Simulation summary

Within HSE, In<sub>5</sub>As<sub>3</sub>S<sub>3</sub>(0 1 0) surface [Pmm2] (terminated by InAs over InS, from the bulk band edges) is found to have a surface electron affinity of 4.44 eV.
Within MACE-MPA-0 (machine-learned potential), TeO3 [Pnma] is found to have a volume of 12.3 Å³/atom. In experiments on TeO3 (R-3c), the volume is 11.27 Å³/atom (diffraction).
Sr3TeSe2 [P-3m1] (at 300 K) was studied in r2SCAN+rVV10, where its cubic forces at classical thermal displacements percent of harmonic equals 20, its four phonon percent of heat carrying phonons scattering equals 16 and its tunnelling percent of conductivity equals 2.
Within r2SCAN shifted to the HSE06 gap, Li<sub>2</sub>ScPuO<sub>6</sub> [R3] is found to have a refractive index at long wavelengths of 2.29, an electronic permittivity of 5.23, a refractive index at 589 nm of 2.43, a birefringence at long wavelengths of 0.019, a birefringence at 589 nm of 0.024 and a Abbe number of 10.
Within r2SCAN+rVV10, the tetragonal FePt(001)/cubic KMgF<sub>3</sub>(100) interface (remark: this method failed a lab check: work of separation) is found to have a work of separation of 1.05 J/m².
cubic double perovskite Sr<sub>2</sub>ScTaO<sub>6</sub> was studied in r²SCAN, where its nearest neighbours (Ta–O) equals 1.98 Å, its nearest neighbours (Sc–O) equals 2.07 Å and its nearest neighbours (Sr–O) equals 2.86 Å.
Within r²SCAN, CaAg2F5 [Pbcn] is found to have a magnetisation of 0.094 T and a spin polarisation at Fermi level of -100 %.
ScMg2Au3 [P-3m1] was studied in r²SCAN, where its states at Fermi level with spin-orbit coupling equals 0.40 per eV per atom.
Within r2SCAN+rVV10, GaPSe<sub>2</sub>S<sub>2</sub> [P1] is found to have an elastic constant (C44) of 32.2 GPa, an elastic constant (C55) of 31.7 GPa, an elastic constant (C66) of 16.0 GPa, an elastic constant (C14) of 2.5 GPa, an elastic constant (C15) of -2.6 GPa and an elastic constant (C16) of -1.6 GPa.
Within r2SCAN+rVV10, silver indium disulfide [Pmn2<sub>1</sub>] is found to have a theoretical band gap of 0.00 eV. In the lab, AgInS2 (chalcopyrite, I-42d) shows a band gap of 1.9 eV.
Within r²SCAN, Mg2C3 [Pnnm] (+6.75% shear strain between [001] and [010]) is found to have a mean distance to the nearest neighbour of 1.671 Å, a shortest distance from C to its first shell of neighbours of 1.323 Å and a longest distance from C to its first shell of neighbours of 1.323 Å.
AgInSn2Br6 [R3] was studied in r2SCAN+rVV10 shifted to the HSE06 gap, where its theoretical onset above band gap equals 0.13 eV, its onset of direct absorption at 10 per μm equals 2.88 eV, its direct absorption at 589 nm equals 0.00 per μm and its efficiency of an ideal solar cell 0.5 μm thick by direct absorption equals 12.3 %.
LaZn<sub>2</sub>Sn<sub>2</sub> [I4/mmm] was studied in r²SCAN, where its electrons per atom (filled shells, La 5d) equals 2.3, its band centre from the Fermi level (filled shells, La 5d) equals -2.38 eV, its electrons per atom (filled shells, La 4f) equals 0.2, its band centre from the Fermi level (filled shells, La 4f) equals -1.20 eV, its electrons per atom (filled shells, Zn 3d) equals 10 and its band centre from the Fermi level (filled shells, Zn 3d) equals -7.96 eV.
HfTi<sub>4</sub>Zn [P4/mmm] was studied in r²SCAN, where its volume equals 17.6 Å³/atom.
K2Au2P2Se6 [C2/m] was studied in r2SCAN+rVV10, where its energy above hull equals 0.0 meV/atom, its cohesive energy equals 3.28 eV/atom, its density equals 5.24 g/cm³ and its formation energy with spin-orbit coupling equals -0.539 eV/atom.
Within LAK, AcAs [Fm-3m] is found to have a net moment of 0.00 μB/atom.
Ta<sub>2</sub>CN [P3m1] was studied in MS1, where its volume equals 13.4 Å³/atom.
Within r²SCAN, In<sub>2</sub>Ga<sub>5</sub>AlN<sub>8</sub> [P3m1] is found to have a lowest optical phonon at the zone centre (negative if imaginary) of 48.54 cm⁻¹, a mean lattice thermal conductivity at 300 K of 59.15 W/(m K), a lattice thermal conductivity across the c axis at 300 K of 75.68 W/(m K), a lattice thermal conductivity along the c axis at 300 K of 26.10 W/(m K) and a mean lattice thermal conductivity at 300 K with a single isotope of each element of 63.49 W/(m K).
Within r²SCAN, W<sub>2</sub>Mo<sub>3</sub>Si<sub>3</sub> [Ibam] is found to have an absorption of a small sphere in water (400 to 700 nm) of 11 μm²/μm³ and an absorption of a small sphere in water (700 to 1350 nm) of 3.7 μm²/μm³.
Within r²SCAN, RbSb(AsO<sub>4</sub>)<sub>2</sub> [P-3] is found to have a mean Bader charge (Rb) of 0.91 e, a mean Bader charge (Sb) of 3.20 e, a mean Bader charge (As) of 2.85 e and a mean Bader charge (O) of -1.23 e.
O vacancy in amorphous WO3 (mean over sites, Fermi level at the valence band's top, against O2 molecules) was studied in HSE (remark: this method failed its lab check; a learned potential made the glass), where its formation energy (charge +2) equals -3.52 eV.
Within r²SCAN, BeCd<sub>2</sub>O<sub>3</sub> [Imm2] (on the lattice of BeMg2O3) (remark: doubtful) is found to have a mean electronic relative permittivity of 4.598 and a long-wavelength refractive index (mean over directions) of 2.144.
Within r²SCAN, Ba<sub>2</sub>Sc<sub>2</sub>(B<sub>2</sub>O<sub>5</sub>)(BO<sub>3</sub>)<sub>2</sub> [C2/c] (at 300 K) is found to have a frequency below which heat is carried (50%) of 56 cm-1.
Rb3Ce2BiSe6 [C2/m] was studied in r2SCAN+rVV10, where its electron density of states mass equals 21 m_e, its effective density of conduction states at 300 K equals 2.4e+21 per cm³, its distance to the next conduction band of its spin equals 0.00 eV, its hole density of states mass equals 32 m_e, its effective density of valence states at 300 K equals 4.6e+21 per cm³ and its distance to the next valence band of its spin equals 1.55 eV.
CrMnRu<sub>4</sub> [Amm2] was studied in r²SCAN, where its mean Bader charge (Cr) equals 0.78 e, its mean Bader charge (Mn) equals 0.61 e and its mean Bader charge (Ru) equals -0.35 e.
SrAgGa [Pnma] was studied in r²SCAN, where its states at the Fermi level equals 0.49 per eV per atom.
A (100) film of PtZn3 (about 8 Å thick) was studied in HSE (remark: doubtful), where its density of states within about 0.2 eV of the Fermi level equals 0.195 states/eV per atom.
Within r²SCAN, Ni<sub>20</sub>Sn<sub>3</sub>B<sub>6</sub> [Fm-3m] is found to have a plasma frequency of 2.21 eV, a rms Fermi velocity of 1.75 ×10⁵ m/s and a resistivity times mean free path of 19.8 ×10⁻¹⁶ Ω m².
Zr<sub>2</sub>AsP [R3m] was studied in r²SCAN, where its resistivity times mean free path along worst axis equals 147 ×10⁻¹⁶ Ω m².
Within HSE, SrMgPd<sub>2</sub> [R-3m] is found to have a theoretical band gap of 0.00 eV.
Within r²SCAN, FePdPtAg [P4mm] is found to have an interband ε2 (3 eV) of 14 and an interband ε2 (5 eV) of 4.9.
Ta<sub>2</sub>Se [P4/nmm] (-2% biaxial strain in the (001) plane) was studied in BEEF-vdW, where its density of states within about 0.2 eV of the Fermi level equals 0.763 states/eV per atom and its mean in-plane stress, positive in tension equals -5.846 GPa.